Computed values

HfVI6 (P-31m) was studied in r2SCAN+U, where its atomic volume equals 41.1 Å3/atom.
Tl3Pr3HfS8 (R-3m) was studied in r2SCAN+rVV10, where its atomic volume equals 28.6 Å3/atom.
Within r2SCAN meta-GGA, AlOF (P41212) is found to have an atomic volume of 10.1 Å3/atom.
HfZnP (P21/m) was studied in r2SCAN+rVV10, where its atomic volume equals 16.8 Å3/atom.
Within r2SCAN+rVV10, Bi12Ir15Sb5S16 (R3) is found to have an atomic volume of 19.7 Å3/atom.
Within r2SCAN meta-GGA, Li3Eu2NbN4 (C2/c) is found to have an atomic volume of 13.8 Å3/atom.
RuAsSe (P21) (+1% biaxial strain in the (001) plane) was studied in GGA-PBEsol, where its atomic volume equals 17.6 Å3/atom.
Within HSE06+D3, α-WB is found to have an atomic volume of 10.0 Å3/atom. When WB (I41/amd) is measured, the volume is 10.27 Å³/atom (diffraction).
Zr2OSe3 (R-3m) was studied in r2SCAN+rVV10, where its atomic volume equals 21.7 Å3/atom.
Within r2SCAN+D3(BJ), Cd3N2 (P63/mmc) is found to have an atomic volume of 16.1 Å3/atom.
C9H12ClN3O4 (P-1) was studied in r2SCAN+rVV10, where its atomic volume equals 8.9 Å3/atom.
BaSrHgAs2 (Cmc21) was studied in r2SCAN+rVV10, where its atomic volume equals 29.9 Å3/atom.
CoPt2Te4 (C2/m) was studied in r2SCAN+rVV10, where its atomic volume equals 22.3 Å3/atom.
Within r2SCAN meta-GGA, Tm3Os (Pnma) is found to have an atomic volume of 25.0 Å3/atom.
Within r2SCAN meta-GGA, Ag4CuAuNb2Te8 (I-4m2) (external pressure of 1.5 GPa) is found to have an atomic volume of 29.8 Å3/atom.
Rb3KRu2O8 (P-3m1) was studied in r2SCAN meta-GGA, where its atomic volume equals 19.5 Å3/atom.
Y4SeO2 (R-3m) ((11-20) biaxial strain, ε = -0.5%) was studied in PET-OMat-S (machine-learned potential), where its atomic volume equals 19.6 Å3/atom.
Pb2Zn3SeTe4 (I4mm) was studied in MACE-MPA-0 (machine-learned potential), where its atomic volume equals 29.4 Å3/atom.
AcScSO6 (P312) was studied in optB88-vdW, where its atomic volume equals 13.1 Å3/atom.
CrGa (Pm-3m) (+1.6% axial strain in the [111] direction) was studied in GGA-PBEsol, where its atomic volume equals 13.8 Å3/atom. Measurements on unstrained CrGa (R-3m) find a volume of 13.78 Å³/atom (diffraction).
Within r2SCAN meta-GGA, V3GaC (Cmcm) is found to have an atomic volume of 12.0 Å3/atom.
Within MACE-MPA-0 (machine-learned potential), Cu3Ir4Ga2 (P-3m1) is found to have an atomic volume of 13.6 Å3/atom.
SrNpF6 (Fm-3m) was studied in r2SCAN meta-GGA, where its atomic volume equals 24.1 Å3/atom.
Within r2SCAN meta-GGA, CaPd8 (I4/mmm) is found to have an atomic volume of 15.8 Å3/atom.